DFT results

According to DFT-r2SCAN, inverse spinel MnCo₂O₄ (space group Imma) has a volume of 10 Å³/atom.
At the DFT-r2SCAN level, MoHf₃C₄ (space group R-3m) shows a volume of 12 Å³/atom.
At the r²SCAN+rVV10 level, LuOCl (space group R-3m) shows a volume of 18 Å³/atom.
At the DFT-r2SCAN level, CrNd₂N₃ (space group Immm) shows a volume of 14 Å³/atom.
At the r²SCAN+rVV10 level, AcTe (space group Fm-3m) shows a volume of 37 Å³/atom.
At the r²SCAN+D4 level, AgLuSe₂ (space group P2₁2₁2₁) shows a volume of 24 Å³/atom.
At the DFT-PBEsol level, GaBAs₂ (space group R3m) (-1.5% (0001) biaxial strain) shows a volume of 18 Å³/atom.
According to DFT-r2SCAN, bcc Na has a volume of 38 Å³/atom. When it is measured, the volume is 37.98 Å³/atom (78 K, diffraction).
At the DFT-PBE level, rutile GeO2 (space group P42/mnm) shows a volume of 10 Å³/atom. Experimentally, it has a volume of 9.26 Å³/atom (diffraction).
According to DFT-r2SCAN, NbO2 (space group I41/a) has a volume of 12 Å³/atom.
According to DFT-r2SCAN, Al₂GaNi₂Si (space group I-42d) has a volume of 14 Å³/atom.
At the PBE+D3(BJ) level, GaAg (space group P-6m2) shows a volume of 17 Å³/atom. As measured, GaAg (Pm-3m) has a volume of 15.94 Å³/atom (diffraction).